{"compound": "Sn5Te6", "space_group": "R-3m", "method": "PBEsol + SOC", "SC transition temperature (mu star = 0.10) [K]": 0.84, "SC transition temperature (mu star = 0.16) [K]": 0.23}
{"compound": "CaMgGe3", "space_group": "Pmn21", "method": "PET-MAD-S 1.6 (machine-learned potential)", "lowest Γ-point phonon frequency excluding acoustic modes (imaginary reported as negative) [cm⁻¹]": 21.52}
{"compound": "K3Nb3O6(BO3)2", "space_group": "P31m", "system": "mobile electrons", "method": "HSE06 + SOC", "thermopower S with 1e+18 carriers/cm³ at 900 K [uV/K]": -648, "thermopower S with 1e+19 carriers/cm³ at 900 K [uV/K]": -451, "thermopower S with 1e+20 carriers/cm³ at 900 K [uV/K]": -263, "thermopower S with 1e+21 carriers/cm³ at 900 K [uV/K]": -118}
{"compound": "Sr2Cu3O5", "space_group": "Cmmm", "method": "Boltzmann equation in the hybrid HSE06", "proportion of lattice thermal conductivity due to interband phonon tunnelling at 300 K (Boltzmann transport, HSE06) [%]": 8.12, "average phonon broadening relative to mode frequency at 300 K from the BTE with the HSE06 hybrid functional [%]": 2.49}
{"compound": "aluminum nitride", "system": "boron–zirconium defect pair (B_Al–Zr_Al)", "method": "HSE06 hybrid DFT", "remark": "shallow levels aren't counted", "maximum stable charge [e]": 2}
{"compound": "beta-cobalt pyroarsenate", "system": "at 15 GPa", "method": "HISS", "remark": "doubtful: the cells may be in different spin or electronic states, so their differences needn't come from the stated change", "mean atomic volume [Å³ per atom]": 10.6, "expt.": "Co2As2O7 (P-1) at ambient pressure: volume 11.81 Å³/atom (295 K, diffraction)"}
{"compound": "defect chalcopyrite zinc gallium selenide", "system": "praseodymium at the zinc position", "method": "HSE06 hybrid DFT", "remark": "further charges may be stable; 4f levels left out", "(−/+) charge transition level above the VBM [eV]": 2.46, "(−/+) charge transition level below the CBM [eV]": 0.06}
{"compound": "Zr3CuAs", "space_group": "Cmcm", "method": "r2SCAN meta-GGA", "remark": "doubtful: it relaxed to a cell whose proportions differ from the given one's by over 8%", "Debye temperature derived from elastic moduli [K]": 273.5}
{"compound": "Ti2MnB2", "space_group": "P4/mbm", "method": "r2SCAN meta-GGA", "Ti 3d partial density of states at the Fermi level per eV per Ti atom": 0.25, "Mn 3d partial density of states at the Fermi level per eV per Mn atom": 0.55, "B 2p partial density of states at the Fermi level per eV per B atom": 0.085}
{"compound": "wurtz-stannite Li2CdGeO4", "method": "r2SCAN meta-GGA", "peak center of the strongest Raman line [cm⁻¹]": 745, "integrated intensity of the strongest Raman line as a percentage of the total": 17, "scattering efficiency of the strongest Raman line [×10⁻⁹ per cm per sr]": 48, "differential Raman cross section per unit volume summed over all lines [×10⁻⁹ per cm per sr]": 280, "average electronic permittivity ε_el": 3.29}
{"compound": "CrFe2Ni6", "space_group": "Fmmm", "method": "r2SCAN meta-GGA", "μ_0M_s [T]": 0.69, "spin polarization at the Fermi level [%]": -64}
{"compound": "SrCuSn3", "space_group": "Cmcm", "method": "r2SCAN meta-GGA", "interband ε_2 at 0.5 eV": 56, "interband ε_2 at 0.75 eV": 47, "interband ε_2 at 1 eV": 32, "interband ε_2 at 1.25 eV": 24, "interband ε_2 at 1.5 eV": 22, "interband ε_2 at 2 eV": 19}